Calculated properties

* monoclinic As3PTe6 (Cm): r2SCAN+D3(BJ) mean As–neighbor distance (3 nearest neighbors) 2.763 Å, mean P–neighbor distance (3 nearest neighbors) 2.600 Å
* triclinic C26H12Te8 (P-1): rVV10 volume per atom 16.0 A^3/atom
* monoclinic SnPb3SeSTe2 (Pm), 20% unlike-species pairs, Pm ordering: DFT (PBEsol) computed VBM–CBM gap 0.25 eV
* monoclinic Ti2Nd2O7 (P21): B3LYP a 7.678 Å, lattice parameter b 5.544 Å, lattice parameter c 13.333 Å, angle β between lattice vectors a and c 98.38 ° [measured: a = 7.67, b = 5.46, c = 12.99 Å (on the paper's own axes)]
* orthorhombic Sn2ZrSc3 (Cmmm): r2SCAN meta-GGA net spin moment 0.36 μB/atom
* SrPd2In (R-3m): r2SCAN meta-GGA Sr 4d PDOS at EF (states/eV/Sr atom) 0.37, Pd 4d PDOS at EF (states/eV/Pd atom) 0.20, In 5s PDOS at EF (states/eV/In atom) 0.058, In 5p PDOS at EF (states/eV/In atom) 0.64
* P63/mmc La(0001) on Cmc21 Si2N2O(010): r2SCAN+rVV10 shortest interfacial contact distance 2.44 Å, interface dipole (ID) -0.89 eV
* triclinic C38H32Cl4Si2 (P-1): r2SCAN+rVV10 avg. Bader charge (Si) 2.96 e, avg. Bader charge (Cl) -0.25 e
* BaRh2Si9 (C2/c): r2SCAN meta-GGA pressure derivative of the band gap -1.1 meV/GPa, computed derivative of the band gap with respect to ln V 0.13 eV, computed V(∂Eg^dir/∂V) -1.14 eV, bulk modulus of elasticity 119 GPa
* amorphous Y0.7Ta0.3O1.54N0.17 on GaN: r2SCAN with hybrid band edges (remark: a learned potential made the glass) ΔEv (barrier for holes) 0.73 eV
* monoclinic CoCaC2 (Cc): r2SCAN meta-GGA Co 3d PDOS per atom integrated over occupied states 7.8, barycentre of the filled part of the Co 3d band referenced to the Fermi energy -2.11 eV, C 2p PDOS per atom integrated over occupied states 3.5, barycentre of the filled part of the C 2p band referenced to the Fermi energy -4.85 eV
* trigonal PtPd2Sc3 (P-3m1): r2SCAN meta-GGA reflectivity at 450 nm 19 %, reflectivity at 550 nm 42 %, reflectivity at 633 nm 60 %, reflectivity at 650 nm 63 %
* orthorhombic AuNa2Sb (Cmcm), Eu_Na, under the most favorable growth conditions for the defect: r2SCAN+rVV10 with HSE06 band edges (remark: further charges may be stable) formation energy for EF in the middle of the band gap 0.29 eV
* CaPd2Sb (Pnma): r2SCAN meta-GGA avg. Bader charge (Ca) 1.43 e, avg. Bader charge (Pd) -0.69 e, avg. Bader charge (Sb) -0.05 e
* orthorhombic Ga4ZrSc (Immm): r2SCAN meta-GGA computed VBM–CBM gap 0.00 eV
* full-Heusler TiRu2Si, conduction-band electrons: HSE06 with spin–orbit coupling maximum power factor divided by relaxation time at 300 K 8.0 ×10¹⁰ W/(m K² s), maximum power factor divided by relaxation time at 600 K 22 ×10¹⁰ W/(m K² s), maximum power factor divided by relaxation time at 900 K 54 ×10¹⁰ W/(m K² s)